Compound & Symmetry & System & Theory & Result & measured \\
\hline
Tc$_2$AlSi$_2$ & I4/mmm, No. 139 & - & anisotropic Eliashberg theory in PBEsol & superconducting transition temperature from anisotropic Eliashberg theory 8.5 K & - \\
YTlOSe & Pmm2 & -0.8% biaxial strain in the (010) plane & DFT (PBE) & electron effective mass 0.43 m_0 & - \\
KAgF$_2$ & I4$_1$/amd, No. 141 & - & r2SCAN+rVV10 & crystal density 4.70 g/cm3; cohesive energy 3.51 eV atom⁻¹ & - \\
LiAg$_2$NiSbO$_5$ & C2/m, No. 12 & - & r2SCAN+U & calculated bandgap energy 1.34 eV & - \\
MgHg$_3$Se$_4$ & R3m, No. 160 & - & r2SCAN+rVV10 & crystal density 6.92 g/cm3; cohesive energy 2.38 eV atom⁻¹; density of states at the Fermi energy 0.003 per eV per atom & - \\
hcp Mg & P63/mmc & +4.5% biaxial strain in the (10-10) plane & DFT (LDA) & calculated bandgap energy 0.00 eV & unstrained Mg (P63/mmc): band gap = 0 eV (a metal, no gap) \\
barium iodate & Cm, No. 8 & - & DFT (r2SCAN) & formation energy -1.14 eV atom⁻¹ & Ba(IO3)2 (C2/c): formation enthalpy = -1027 kJ/mol (compiled standard thermochemical table) \\
NdSbTe & P4/nmm, No. 129 & - & the learned potential PET-OMat & energy of the lowest-lying other structure found minus that of the crystal (machine-learning interatomic potential at its own optimised geometries) 25 meV atom⁻¹ & - \\